Computed values

r2SCAN gives GaAl4Sb5 (gallium aluminum antimonide) (R3m) an effective mass of electrons of 0.10 m₀.

PBEsol+D3 predicts that InB3N4 (P-43m) has an effective mass of electrons of 0.87 m₀.

LDA gives ScAl2N3 (scandium aluminum nitride) (I-4m2) an effective mass of electrons of 0.45 m₀.

GLLB-SC predicts that rhombohedral AlF3 has an effective mass of electrons of 0.61 m₀.

optB88-vdW gives BaMg2P2 (P-3m1) (+2.25% biaxial strain in the (0001) plane) (remark: doubtful: the cell isn't fully relaxed) an effective mass of electrons of 0.39 m₀.

r2SCAN predicts that orthorhombic Ca2Si has an effective mass of electrons of 0.30 m₀.

LDA gives MnCl2 (C2/m) (-3% biaxial strain in the (001) plane) (remark: doubtful) an effective mass of electrons of 1.62 m₀.

GLLB-SC gives antifluorite K2Te an effective mass of electrons of 0.37 m₀.

r2SCAN predicts that LaAgO2 (lanthanum silver oxide) (I41/amd) has an effective mass of electrons of 0.36 m₀.

PBE gives Pb2HfTiO6 (P4/mmm) (remark: doubtful) an effective mass of electrons of 0.75 m₀.

PBEsol gives K3LiBr4 (potassium lithium bromide) (Pm-3m) an effective mass of electrons of 0.40 m₀.

GLLB-SC predicts that zinc-blende CdS (biaxial ε_∥ = -1.2%, (001) plane) has an effective mass of electrons of 0.17 m₀. Measurements on unstrained CdS (phase not stated) find an electron mass of 0.2 m_e (isotropic).

SCAN gives Sr4TeS3 (Pm-3m) an effective mass of electrons of 0.39 m₀.

GLLB-SC predicts that zinc-blende CdSe (F-43m) (biaxial ε_∥ = +1%, (001) plane) has an effective mass of electrons of 0.10 m₀. As measured, CdSe (F-43m) has an electron mass of 0.119 m_e (film, doped, 10.5 nm, 4.2 K, cyclotron resonance).

PBEsol predicts that Ba2CaPbTi4O12 (I4/mmm) (remark: doubtful) has an effective mass of electrons of 0.58 m₀.

GLLB-SC gives 2H-SiGe (biaxial ε_∥ = -1.6%, (0001) plane) an effective mass of electrons of 0.27 m₀.

r2SCAN predicts that LiPSe2 (Cc) has an effective mass of electrons of 0.44 m₀.

LAK gives wurtzite AlN (biaxial ε_∥ = -2%, (0001) plane) an effective mass of electrons of 0.33 m₀.

optB86b-vdW predicts that Al2BP3 (I-4m2) has an effective mass of electrons of 0.34 m₀.

WC predicts that half-Heusler YNiSb has an effective mass of electrons of 0.77 m₀.

PBEsol gives In2AlN3 (indium aluminum nitride) (P3m1) (with the lattice vectors of Ga2AlN3) an effective mass of electrons of 0.14 m₀.

MS2 predicts that smithsonite (ZnCO3) (R-3c) has an effective mass of electrons of 0.67 m₀.

LDA gives SnZrF6 (tin zirconium fluoride) (P2/c) an effective mass of electrons of 1.34 m₀.

PBEsol gives InAlP2 (P3m1) an effective mass of electrons of 0.35 m₀.